DFT results

At the r2SCAN level, the (100) surface plane of RuSbS (space group No. 14) (S termination above Ru) shows a surface energy of 1.27 J/m².

At the r2SCAN level, MnRh2Ir (space group No. 123) shows an interband ε2 at 0.5 eV of 196, an interband ε2 at 0.75 eV of 100, an interband ε2 at 1 eV of 71, an interband ε2 at 1.25 eV of 56, an interband ε2 at 1.5 eV of 44 and an interband ε2 at 2 eV of 32.

According to r2SCAN, Li4RhH5 (space group I4/mmm) has a Rh–H nearest-neighbor distance of 1.75 Å and a Li–H nearest-neighbor distance of 1.88 Å.

According to r²SCAN+rVV10, KAg5Cl8 (space group P-1) has a magnetic moment per atom of 0.00 Bohr magnetons per atom.

Experiment gives HfC (Fm-3m) a formation enthalpy of -230.3 kJ/mol (B1, 298 K). At the r2SCAN level, rock-salt HfC (space group Fm-3m) shows a ΔHf of -1.10 eV/atom.

According to r²SCAN+rVV10, LiH4IO6·H2O (space group No. 2) has a magnitude of the I quadrupole coupling constant of 370 MHz and a highest NQR transition frequency for I of 111 MHz.

As measured, Zr2Si (I4/mcm) has a volume of 19.39 Å³/atom (diffraction). According to PBEsol, Zr2Si (space group No. 140) has a V/N of 18.8 A^3/atom.

According to r2SCAN, Y7Ru2Te2 (space group No. 44) has a 5p orbital population per Te atom (occupied states) of 4.5 and an occupied Te 5p band centre relative to EF of -4.00 eV.

According to MACE-MPA-0 (machine-learned potential), rutile NbO2 has an energy difference ΔE with respect to the I41/a phase of 23.30 meV per atom.

According to r2SCAN, La4FeAu (space group No. 15) has an absolute local spin moment on La including SOC of 0.18 μ_B, an absolute local spin moment on Fe including SOC of 2.32 μ_B and a net spin moment with SOC of 0.60 μB per formula unit.

At the r2SCAN level, Ba2CuAu4Ge3 (space group No. 115) shows an Au–Ge nearest-neighbor distance of 2.61 Å, a Cu–Au nearest-neighbor distance of 2.61 Å and a Ba–Cu nearest-neighbor distance of 3.45 Å.

At the HSE06 level, Fe2V4O13 (space group No. 14) shows a largest absolute integrated magnetization in any Fe atomic sphere of 4.04 μ_B.

According to r²SCAN+SOC, CB electrons in ordered MgSe0.75S0.25 (space group No. 221) has a peak thermoelectric power factor per relaxation time at room temperature of 5.1 ×10¹⁰ W/(m K² s), a peak thermoelectric power factor per relaxation time at 600 K of 17 ×10¹⁰ W/(m K² s) and a peak thermoelectric power factor per relaxation time at 900 K of 33 ×10¹⁰ W/(m K² s).

According to r2SCAN, Pd7Bi (space group No. 225) has a Bader partial charge averaged over Pd sites of -0.11 e and a Bader partial charge averaged over Bi sites of 0.79 e.

At the r²SCAN+SOC level, CB electrons in Ga2Ge2O7 (space group No. 12) shows a peak thermoelectric power factor per relaxation time at room temperature of 2.2 ×10¹⁰ W/(m K² s), a peak thermoelectric power factor per relaxation time at 600 K of 6.1 ×10¹⁰ W/(m K² s) and a peak thermoelectric power factor per relaxation time at 900 K of 11 ×10¹⁰ W/(m K² s).

At the r2SCAN level, Fe2Rh3Pt2 (space group No. 65) shows a V/N of 14.1 A^3/atom.

According to PBEsol, B4 MgSe (-4.5% (10-10) biaxial strain) has a lowest zone-center optical phonon frequency (negative if imaginary) of 49.38 cm-1.

According to r²SCAN+U, PbFe2V2O8F2 (space group No. 12) has a theoretical energy gap of 2.26 eV.

In experiments on LiBr (Fm-3m), the formation enthalpy is -350.9 kJ/mol (B1, 298.15 K). According to rVV10, rock-salt LiBr has a ΔHf of -1.60 eV/atom.

According to HSE06, Mg_i in diamond-cubic Ge (remark: further charges may be stable) has a (+2/+1) level relative to the valence band maximum of 0.77 eV, a (+2/+1) level's depth below the conduction band minimum of 0.00 eV, a (+1/0) level relative to the valence band maximum of 0.77 eV and a (+1/0) level's depth below the conduction band minimum of 0.00 eV.

At the r2SCAN level, CoNi2 (space group Pm) shows a ρλ along the worst axis of 9.07 ×10⁻¹⁶ Ω m² and a spin polarisation of the current of 64 %.

When SiO2 (phase not stated) is measured, the band gap is 8.95 eV. According to LC-ωPBE, coesite (SiO2) has a theoretical maximum gap around the Fermi energy of 13.48 eV and a theoretical HOMO-LUMO energy gap ΔEHL of 13.48 eV.

At the r2SCAN level, CaLa8Ir4 (space group No. 12) shows a Ca 3d PDOS at EF (states/eV/Ca atom) of 0.53, a La 5d PDOS at EF (states/eV/La atom) of 0.79, a La 4f PDOS at EF (states/eV/La atom) of 0.071 and an Ir 5d PDOS at EF (states/eV/Ir atom) of 0.11.

According to Meep, on r²SCAN, Sc4ZrAu5 (space group No. 83) (gap: HSE06, wavelength: 248, period: 100, width: 30, height: 150) has a wire grid polarizer contrast ratio at 248 nm of 34.1 dB and a WGP transmission T (λ = 248 nm) of 44 %.

At the r2SCAN level, ordered AlP0.25As0.5Sb0.25 (space group No. 121) (+2% [100] uniaxial strain) shows a V/N of 23.9 A^3/atom.

In the lab, MnPtSn (F-43m) shows a net moment of 1.14 μB/atom. According to PBE, half-Heusler MnPtSn has a magnetic moment per atom of 1.22 Bohr magnetons per atom.

At the r2SCAN level, Be2WSiN4 (space group No. 160) shows a magnetic moment per atom of 0.00 Bohr magnetons per atom.

According to HSE06, Sr2ScMoO6 (space group No. 14) has a theoretical energy gap of 1.13 eV.

At the r2SCAN level, TaRuAs (space group No. 216) (T/K = 600) shows a median mean free path of heat carriers of 27 nm, a median group velocity vg of the heat carriers of 2.6 km/s and a median heat-carrier lifetime of 9.0 ps.

Experimentally, PtS2 (P-3m1) has a thermal conductivity of 85.6 W/(m K) (film, 4 nm, in the basal plane, 295 K, optothermal Raman). At the r²SCAN+rVV10 level, PtS2 (space group No. 164) shows a lattice contribution to the thermal conductivity along a at room temperature (Boltzmann transport, r2SCAN functional) of 126.77 W/m-K, a b-axis lattice thermal conductivity at room temperature from the Boltzmann transport equation with r2SCAN of 126.77 W/m-K, a lattice thermal conductivity along the c axis at room temperature (BTE, r2SCAN) of 4.18 W/m-K, a mean free path above which phonons carry half of the heat at room temperature (Boltzmann transport, r²SCAN) of 191.2 nm, a κL (avg., isotopically pure, 300 K, r2SCAN-BTE) of 88.11 W/m-K and a four-phonon scattering fraction for heat-carrying modes at room temperature from the Boltzmann transport equation with r2SCAN of 3.9 %.

According to HSE06, YTaNi2Sn2 (space group No. 31) has a theoretical energy gap of 0.44 eV.

At the HSE06 level, Ge_Si in non-crystalline Si–N (42.9 at.% Si and 57.1 at.% N) (site average) (remark: this method missed its lab check in oxides; a learned potential made the glass; only 1 of 6 sites gave a value) shows an unrelaxed charge transition level from E_VBM, 0 → +1 in the 0 geometry of -0.28 eV, an unrelaxed charge transition level, energy below E_CBM, 0 → +1 in the 0 geometry of 4.19 eV, an unrelaxed charge transition level from E_VBM, -1 → 0 in the -1 geometry of 1.56 eV, an unrelaxed charge transition level, energy below E_CBM, -1 → 0 in the -1 geometry of 2.55 eV, an unrelaxed charge transition level from E_VBM, -1 → -2 in the -1 geometry of 4.31 eV and an unrelaxed charge transition level, energy below E_CBM, -1 → -2 in the -1 geometry of -0.20 eV.